Crystal & Space group & Case & Functional & Remark & Result & expt. \\
\hline
β-Mg$_{2}$V$_{2}$O$_{7}$ (001)/cubic K$_{2}$O (111) heterostructure & - & - & r²SCAN+rVV10 with HSE06 band edges & - & valence band discontinuity ΔE$_{v}$ (positive if higher in Mg$_{2}$V$_{2}$O$_{7}$) -2.92 eV; conduction band discontinuity ΔE$_{c}$ (positive if higher in Mg$_{2}$V$_{2}$O$_{7}$) -1.92 eV & - \\
manganese selenogallate (110) & P$\bar{4}$2m, no. 111 & half a plane of MnSe$_{2}$ termination above Se & r²SCAN+rVV10 & - & surface energy per unit area 0.66 J/m^2 & - \\
Sr$_{2}$Zn$_{2}$In$_{2}$GaPb$_{3}$ & C2, no. 5 & - & r²SCAN & - & lowest zone-center optical phonon frequency (negative if imaginary) 25.30 1/cm & - \\
zircon-type scandium orthovanadate (110) & - & thickness t = 9.6 Å & r²SCAN+D3(BJ)-ATM & - & computed E$_{g}$ (direct) 2.984 eV & bulk ScVO4 (I41/amd): optical gap 3.49 eV (77 K, lowest band of the luminescence excitation spectrum) \\
TiSb2 & I4/mcm & - & PBEsol + spin-orbit coupling & - & phonon energy ħω below which 50% of the resistivity ρ(77 K) arises 12 meV & - \\
tin hexaselenohypodiphosphate & P2$_{1}$/c, no. 14 & - & r²SCAN+rVV10 and r²SCAN & - & effective LO phonon energy ħω_LO 15 meV & - \\
Ti$_{6}$CoIn$_{2}$ & P$\bar{6}$2m, no. 189 & - & r²SCAN & With all its spins parallel, the crystal lies 29 meV per spin above this order in r2SCAN, which is far less than in the model. So its spins don't follow the model, and none of these values can be relied on & asymptotic Curie temperature -121 K & - \\
VNi$_{2}$Pt & I4/mmm, no. 139 & - & r²SCAN & - & shortest Ni–Ni distance 2.58 Å; NN V–Pt separation 2.58 Å & - \\
Rb$_{2}$HgNiF$_{6}$ & Fm$\bar{3}$m, no. 225 & - & r²SCAN+U & - & Neel temperature 11 K; magnetic transition temperature (MFA) 24 K; asymptotic Curie temperature -56 K; magnon band width 11 meV; speed of the fastest magnons 7.1 km s⁻¹; slowest magnon speed 2.4 km s⁻¹ & - \\
Fe12SiB5 & Immm & - & r²SCAN & - & m(Si) -0.10 μ_B & - \\
Sr6Al7O16F & I-42d & Li on Sr's site, site 8d at 0.64 0.25 0.12 & r²SCAN with HSE06 band edges & further charges may be stable & zero-phonon transition energy for electron capture by the q = 0 defect 3.14 eV; lattice relaxation energy for electron capture by the 0 charge state 1.31 eV; PL band maximum ħω_max for radiative capture of a CBM electron in charge state 0 1.82 eV; emission FWHM at 300 K for electron capture in charge state 0 0.73 eV & - \\
EuRuB & P4/nmm & - & r²SCAN+rVV10 & - & electron occupation of the 5d subshell per europium atom 1.4; centre of gravity of the occupied Eu 5d states with respect to the Fermi energy -1.99 eV; electron occupation of the 4f subshell per europium atom 6.8; centre of gravity of the occupied Eu 4f states with respect to the Fermi energy -0.40 eV; electron occupation of the 4d subshell per ruthenium atom 7.2; centre of gravity of the occupied Ru 4d states with respect to the Fermi energy -2.84 eV & - \\
YPd4In2Ga & R-3m & - & r²SCAN & - & E$_{form}$ -0.69 eV atom⁻¹ & - \\
Mo(Se$_{1-x}$S$_{x}$)$_{2}$ (x = 0.75) & P6$_{3}$/mmc, no. 194 & substitutionally disordered alloy & HSE & - & computed E$_{g}$ 1.47 eV & MoSe0.5S1.5 (alloy, P63/mmc): optical gap 1.79 eV (1 layer, photoluminescence) \\
Y5RhGa2 & Pbam & - & r²SCAN & - & ρλ along the worst axis 36.7 ×10⁻¹⁶ Ω m² & - \\
Ga$_{3}$O$_{3}$(PO$_{4}$) & R3m, no. 160 & at T = 300 K & r²SCAN & - & lattice thermal conductivity along the a axis 6.5 W m-1 K-1; κ$_{L}$,b 6.5 W m-1 K-1; lattice thermal conductivity along the c axis 5.9 W m-1 K-1 & - \\
KBaBi2O6 & I-42m & (110) surface & r²SCAN & - & surface energy per unit area 0.73 J/m^2 & - \\
tetragonal TaO$_{2}$ (100)/rhombohedral Al$_{6}$Ge$_{5}$ (10$\bar{1}$1) interface & - & - & r²SCAN+rVV10 & - & minimum distance across the interface d$_{min}$ 1.80 Å & - \\
AgCrSnSe$_{2}$S$_{2}$ & Imm2, no. 44 & - & r²SCAN & - & mean on-site force constant Φ$_{ii}$ of Ag 59 N/m; mean on-site force constant Φ$_{ii}$ of Cr 162 N/m; mean on-site force constant Φ$_{ii}$ of Sn 150 N/m; mean on-site force constant Φ$_{ii}$ of Se 134 N/m; mean on-site force constant Φ$_{ii}$ of S 122 N/m & - \\
Ag2Sc3AsTe4 & R-3m & - & r²SCAN & - & net magnetic moment μ 0.00 μB/atom & - \\
Ni$_{2}$ZrGe & P6$_{3}$/mmc, no. 194 & - & r²SCAN & the magnetic order is undecided & largest atom-resolved magnetic moment 0.12 μ_B; magnetic polarization J 0.05 T; abs((N_↑ − N_↓)/(N_↑ + N_↓)) at E$_{F}$ 34 %; energy gain of the FM state over the most stable alternative spin configuration 1 meV per magnetic atom & - \\
MgIr4Zn8 & I4/mmm & - & r²SCAN & - & Ir 5d PDOS at E$_{F}$ (states/eV/Ir atom) 0.45; Zn 3d PDOS at E$_{F}$ (states/eV/Zn atom) 0.014 & - \\
BaCoTaO$_{5}$ & C2/c, no. 15 & - & r²SCAN+U & elastically unstable & stiffness coefficient c$_{46}$ 22.6 GPa & - \\
PbSi$_{7}$ & P3m1, no. 156 & - & GFN1-xTB (tight binding) & - & volume per atom 24.1 Å³ per atom & - \\